Computed values

Compound; Space group; Case; observed; Method; Remark; Result
Y2Co2CSn2; C2/m; -; -; GGA-PBEsol; -; volume 18.0 A^3/atom
Ba3CoRu2O9; P-3m1; at 600 K; -; r2SCAN+U; -; "100 × F_cubic/F_harmonic at classical thermal displacements 24; four-phonon scattering as a percentage of all scattering of heat-carrying phonons 9; percentage of κ_lat carried by phonon coherences 17"
orthorhombic Sr₂Ge (101) surface; -; outermost layer Sr, subsurface SrGe, from the bulk band edges; -; r²SCAN; -; CBM depth below vacuum 1.73 eV
Np₃LiCs₂S₈; P1; -; -; r2SCAN+rVV10; -; "S-projected spin moment magnitude from a calculation with spin-orbit coupling 0.10 μB; total spin mag. moment incl. SO coupling 7.62 μB per formula unit"
SnSe; I4mm; -; -; r2SCAN+rVV10; -; first-neighbor distance r(Sn–Se) 2.87 angstrom
Sn₂In₂Mg₅; C2/m; -; -; r²SCAN; -; "first-neighbor distance r(Mg–Sn) 3.02 angstrom; first-neighbor distance r(Mg–In) 3.05 angstrom"
PdK₂As₂; Cmcm; -; -; r2SCAN+rVV10; -; E_f -0.61 eV/atom
ZnCu₂GeSe₂S₂; Fmm2; at 300 K; -; r²SCAN; -; "100 × F_cubic/F_harmonic at classical thermal displacements 21; four-phonon scattering as a percentage of all scattering of heat-carrying phonons 14; percentage of κ_lat carried by phonon coherences 2"
Na₅KSe₃; Cmcm; -; -; r2SCAN + SOC; -; "valence-band spin splitting 0.00 meV; coefficient α of the SOC-induced valence-band spin splitting 0.00 eV Å; spin-orbit-induced spin splitting in the conduction band 0.00 meV; SOC-induced spin-splitting parameter α (conduction band) 0.00 eV Å"
MgCaSrSbAs; Cmc2₁; -; -; r2SCAN+rVV10 and r2SCAN; -; "Fröhlich α (electrons) 0.885; conduction-band polaron binding energy 21 meV; electron polaron mass 0.40 m₀; hole Fröhlich coupling constant 0.881; stabilisation energy of the hole polaron 21 meV; hole-polaron mass m_pol 0.42 m₀"
GaInB6N8; Pmm2; at 1 GPa; -; LMBJ; -; calculated smallest valence-to-conduction band gap at the same k-point 1.923 eV
MgCa₂As₂; Cmc2₁; point defect Li_Ca, site 4a at 0 0.03 0, in the growth that favours it most; -; r2SCAN+rVV10 with HSE06 band edges; -; "energy of formation for net charge +1 with the electron chemical potential at the VBM 2.48 eV; energy of formation for net charge 0 with the electron chemical potential at the VBM 1.68 eV; energy of formation for net charge -1 with the electron chemical potential at the VBM 1.72 eV"
Cr4PtGa17; F-43m; -; Cr4PtGa17 (rhombohedral half-Heusler-type with breathing pyrochlore Cr lattice, R3m): saturation moment per atom 0.04545 μB (2 K, VSM magnetisation); r²SCAN; -; total magnetic moment per atom 0.00 μB per atom
largely disordered LaZr on amorphous Al2O3 with 4.5 O/nm² between them; -; -; -; r2SCAN with HSE06 band edges; "a learned potential made the glass; doubtful"; φBp 5.18 eV
PuCr₂Rb₃Se₆; C2/m; -; -; r2SCAN+rVV10; -; saturation magnetization 0.40 T
Mg₃Cs₂Te₄; Ibam; -; -; r²SCAN; -; r2SCAN high-frequency relative permittivity 4.50
Y4Ni3ZrO14; R-3m; temperature: 300, grain: 50; -; Boltzmann equation in PET-MAD, on a structure that the potential relaxed and DFT didn't; -; "isotropic average of the lattice thermal conductivity κl at room temperature from MLP-based BTE calculations 3.67 W/(m K); lattice thermal conductivity (LTC) along the highest-LTC direction, MLFF-based BTE, 300 K 3.89 W/(m K); MLIP-BTE phonon thermal conductivity at room temperature, minimised over all directions 3.56 W/(m K); MLIP-based Boltzmann-transport lattice thermal conductivity anisotropy (highest/lowest direction) at room temperature 1.09; isotropic average of κl at room temperature in the absence of isotopic disorder (MLFF-based Boltzmann transport calculation) 3.68 W/(m K); mean relative phonon linewidth at room temperature (BTE, machine-learning potential) 3.46 %"
V₃B₂; P4/mbm; -; -; r²SCAN; -; "critical temperature for superconductivity with Coulomb parameter μ* = 0.10 0.00 K; critical temperature for superconductivity with Coulomb parameter μ* = 0.16 0.00 K"
BiAgOTe; P4/nmm; -; -; Meep, on r2SCAN+rVV10 with the gap of HSE06; -; efficiency η of a metalens zone (λ = 633 nm) 11.6 %
In₂Rb₄S₅; P1̄; -; -; r2SCAN+rVV10; -; "average net Bader charge per Rb atom 0.82 e; average net Bader charge per In atom 1.28 e; average net Bader charge per S atom -1.16 e"
Al₂Cs₃P₃; P2₁/m; -; -; r2SCAN+rVV10; -; "elastic modulus c44 12.1 GPa; elastic modulus c55 22.5 GPa; elastic modulus c66 12.8 GPa; elastic modulus c15 -8.0 GPa; elastic modulus c25 1.5 GPa; elastic modulus c35 5.5 GPa"
Co₄Ir₂MoW; Amm2; -; -; mBEEF; -; volume 12.4 A^3/atom
Ga₄LiGeSb₃; P4̄3m; -; -; r2SCAN+D4; -; "G 40 GPa; Young's modulus E 96 GPa"
SrVO₅SeF; Pbca; point defect O_F; -; HSE; -; "(1+/1-) thermodynamic transition level above the valence band edge 2.09 eV; (1+/1-) thermodynamic transition level below the conduction band edge 2.39 eV"
Nb₃InO₉; P2₁; holes; -; HSE06 + SOC; The holes are so heavy that they may hop rather than move in bands, which the calculation assumes; "maximum power factor divided by relaxation time at room temperature 15 ×10¹⁰ W/(m K² s); maximum power factor divided by relaxation time at 600 K 20 ×10¹⁰ W/(m K² s); maximum power factor divided by relaxation time at 900 K 20 ×10¹⁰ W/(m K² s)"
AlInO₃; R3m; at 6 GPa; -; r²SCAN; -; "lowest zone-center optical phonon frequency (negative if imaginary) 193.3 1/cm; average lattice thermal conductivity at room temperature 37.48 W/(m K); 300 K lattice thermal conductivity (LTC) transverse to the c axis 39.92 W/(m K); c-axis lattice thermal conductivity at room temperature 32.60 W/(m K); orientation-averaged phonon thermal conductivity at room temperature for isotopically pure material 37.57 W/(m K)"
Zn₄LaCa₂Si₄; Immm; -; -; r²SCAN; -; "calcium 3d density of states at the Fermi energy per eV per calcium atom 0.50; lanthanum 5d density of states at the Fermi energy per eV per lanthanum atom 0.95; lanthanum 4f density of states at the Fermi energy per eV per lanthanum atom 0.079; zinc 3d density of states at the Fermi energy per eV per zinc atom 0.014; silicon 3p density of states at the Fermi energy per eV per silicon atom 0.26"
TiZrK₂O₆; Cm; +0.8% uniaxial strain along [100]; -; G0W0+BSE; -; "lowest direct exciton binding energy 1.005 eV; first bright exciton energy EX 3.576 eV; RI at 589 nm (incl. excitons) 2.018"
PtNiSe₄; P2/m; -; -; r2SCAN+rVV10; -; "Ni 3d electron count per atom (filled states) 8.6; DOS-weighted average of E − EF over occupied Ni 3d states -2.83 eV; Pt 5d electron count per atom (filled states) 8.4; DOS-weighted average of E − EF over occupied Pt 5d states -4.41 eV; Se 4p electron count per atom (filled states) 4.3; DOS-weighted average of E − EF over occupied Se 4p states -3.84 eV"
AlPS4; I222; holes; -; HSE06 + SOC; -; "thermoelectric power (TEP) at 900 K with doping of 1e+18 per cubic centimetre 763 μV/K; thermoelectric power (TEP) at 900 K with doping of 1e+19 per cubic centimetre 565 μV/K; thermoelectric power (TEP) at 900 K with doping of 1e+20 per cubic centimetre 367 μV/K; thermoelectric power (TEP) at 900 K with doping of 1e+21 per cubic centimetre 172 μV/K"
AlSr₃As₃; Cmce; point defect La_Sr, site 16g at 0.18 0.19 0.87, in the growth that favours it most; -; r2SCAN+rVV10 with HSE06 band edges; further charges may be stable; ΔHf (EF = E_VBM + Eg/2) 0.24 eV
Sn₂Pb₃MgSe₆; P3m1; +2% uniaxial strain along [11-20], other dimensions held; -; HSE; -; calculated band gap 0.40 eV